DFT results

PBEsol+SOC run on WNbTa4 [P4/mmm, #123] finished: superconducting temperature at other mu star (0.10) = 5.2 K, superconducting temperature at other mu star (0.16) = 2.6 K
DFT-r2SCAN run on GaIr2YB [Cmcm, #63] finished: mean interband ε2 from 800 to 2500 nm = 27
r2SCAN+rVV10 run on C5H13ClN2O [P21] finished: electron mass (at 9° from a) = 4.0 m_e, electron mass (along b) = 8.2 m_e, electron mass (at 9° from the normal to the ab plane) = 22 m_e
DFT-r2SCAN run on PdAu2Cu2Zn2 [C2/m] finished: density of states within about 0.2 eV of the Fermi level = 0.280 states/eV per atom
DFT-r2SCAN run on Sc5S2 [C2/c, #15] finished: unscreened plasma energy of free electrons = 1.71 eV, least unscreened plasma energy over polarisations = 1.29 eV, lowest plasmon = 17.25 eV, plasmonic quality −ε1/ε2 at 633 nm = 0.00, sunlight absorbed by an opaque piece = 50 %, daylight through a 10 nm film = 38 %
r2SCAN+rVV10 with HSE06 band edges run on C6H11N3 [C2/c], N vacancy, site 8f at 0.22 0.03 0.06, in equilibrium with the phases into which the crystal would decompose finished: formation energy with Fermi level at valence band top (charge +1) = -1.21 eV, formation energy with Fermi level at valence band top (charge 0) = 2.04 eV, formation energy with Fermi level at valence band top (charge -1) = 4.91 eV
r2SCAN+rVV10 run on a-Y0.44Zr0.25Al0.22Hf0.09Ox (remark: a learned potential made the glass) finished: density = 5.407 g/cm³, Young's modulus = 135.193 GPa, mean coordination of the cations = 6.158, mean bond length = 2.167 Å, formation energy = -3.672 eV/atom
DFT-r2SCAN run on WTi [Fd-3m, #227], (110) slab, top layer WTi, then WTi finished: surface energy = 2.46 J/m2
DFT-r2SCAN run on Ga3Mg9Sr [C2/m, #12], (001) slab, top layer MgGa, then 2 Mg and, on the other side, top layer 2 Mg, then 2 Mg and SrGa2 finished: mean surface energy = 0.81 J/m², mean tensile surface stress averaged over directions = 0.9 N/m
DFT-r2SCAN run on zircon-type thulium orthophosphate (remark: 4f moments left out) finished: net magnetic moment = 0.00 μB/atom
r2SCAN+rVV10 run on NbSe2 bilayer (remark: this method failed a lab check: work of separation) finished: work of separation = 0.376 J/m²
DFT (LDA) run on Pb3SnO [Pm-3m] finished: volume = 24.2 Å³/atom
DFT-r2SCAN run on RuNi2Y3 [P4/mmm, #123] finished: states at the Fermi level per eV per atom of its element (Y 4d) = 0.41, states at the Fermi level per eV per atom of its element (Ni 3d) = 0.44, states at the Fermi level per eV per atom of its element (Ru 4d) = 0.35
DFT-r2SCAN run on Ga4IrRu3 [Pmmm, #47] finished: hydrostatic bulk modulus = 231 GPa
r2SCAN+SOC run on PtSrSeO6 [P312, #149] finished: valence spin splitting = 290 meV, conduction spin splitting = 230 meV
PET-OMAD-S+D3(BJ) (machine-learned potential) run on AlSc2Y2N5 [R3m, #160], -2% uniaxial strain along [1-100] finished: lowest optical phonon at the zone centre (negative if imaginary) = 105.9 cm⁻¹
DFT-r2SCAN run on L12 Pt3Ti finished: highest phonon energy = 32 meV
r2SCAN+rVV10 run on PbAgOBr [P4/nmm, #129] finished: mean Bader basin volume (Ag) = 21.3 Å³, mean Bader basin volume (Pb) = 32.4 Å³, mean Bader basin volume (O) = 14.1 Å³, mean Bader basin volume (Br) = 32.6 Å³
DFT-r2SCAN run on Ruddlesden-Popper MnSr2O4 finished: density = 5.47 g/cm³, energy above competing phases = -5 meV/atom, cohesive energy = 5.36 eV/atom
DFT-r2SCAN run on RbCl2F7 [P-1, #2] finished: electrons per atom (filled shells, Rb 4p) = 6.0, band centre from the valence band top (filled shells, Rb 4p) = -7.63 eV, electrons per atom (filled shells, Cl 3p) = 3.4, band centre from the valence band top (filled shells, Cl 3p) = -4.50 eV, electrons per atom (filled shells, F 2p) = 5.4, band centre from the valence band top (filled shells, F 2p) = -2.87 eV
r2SCAN+rVV10 run on C20H15I2NO [P-1, #2] finished: energy above hull = 236 meV/atom, cohesive energy = 5.12 eV/atom, density = 1.94 g/cm³, formation energy with spin-orbit coupling = 0.001 eV/atom
DFT-r2SCAN run on NbTiSc [P4/nmm, #129] finished: states at the Fermi level = 0.87 per eV per atom
DFT-r2SCAN run on TiHf5 [P-62m, #189] finished: mean interband ε2 from 800 to 2500 nm = 34
r2SCAN+U run on NaMgFe(SO4)3 [R3c], (11-26) surface finished: adsorption energy of CO on a metal or metalloid ion = -0.62 eV
r2SCAN with HSE06 band edges run on type-II clathrate Ge [Fd-3m], interstitial Cu, in the growth that favours it most finished: formation energy with Fermi level at valence band top (charge +1) = -0.11 eV, formation energy with Fermi level at valence band top (charge 0) = 1.29 eV, formation energy with Fermi level at valence band top (charge -1) = 3.48 eV
DFT-r2SCAN run on Ga3RuSc4 [Pmm2, #25] finished: formation energy = -0.62 eV/atom
r2SCAN+U+rVV10 run on MnAgTlBr4 [P2_1/m, #11] finished: field gradient Vzz (Tl) = -5.62 ×10²¹ V/m², field gradient's asymmetry (Tl) = 0.65, field gradient Vzz (Ag) = -5.20 ×10²¹ V/m², field gradient's asymmetry (Ag) = 0.93, field gradient Vzz (Mn) = 2.60 ×10²¹ V/m², field gradient's asymmetry (Mn) = 0.81
DFT-r2SCAN run on Pt12Si5 [I4/m, #87] finished: electrons per atom (filled shells, Pt 5d) = 9.0, band centre from the Fermi level (filled shells, Pt 5d) = -3.85 eV, electrons per atom (filled shells, Si 3p) = 2.8, band centre from the Fermi level (filled shells, Si 3p) = -5.53 eV
r2SCAN+rVV10 run on Am2Cs3Cl8 [P-1, #2] finished: nearest neighbours (Am–Cl) = 2.75 Å, nearest neighbours (Cs–Cl) = 3.27 Å
RPA@r2SCAN run on HgO [P63mc] (remark: doubtful: it includes the strain energy of another functional's geometry) finished: formation energy = -0.26 eV/atom; vs observed: HgO (Pnma): formation enthalpy = -90.7 kJ/mol (298.15 K, red form)
DFT-r2SCAN run on Bi2Ni2Nd [P4/nmm, #129], (201) slab, no spin finished: work function = 3.65 eV
optB88-vdW run on L10 FePt [P4/mmm] finished: net magnetic moment = 1.57 μB/atom; vs observed: net moment = 1.7 μB/atom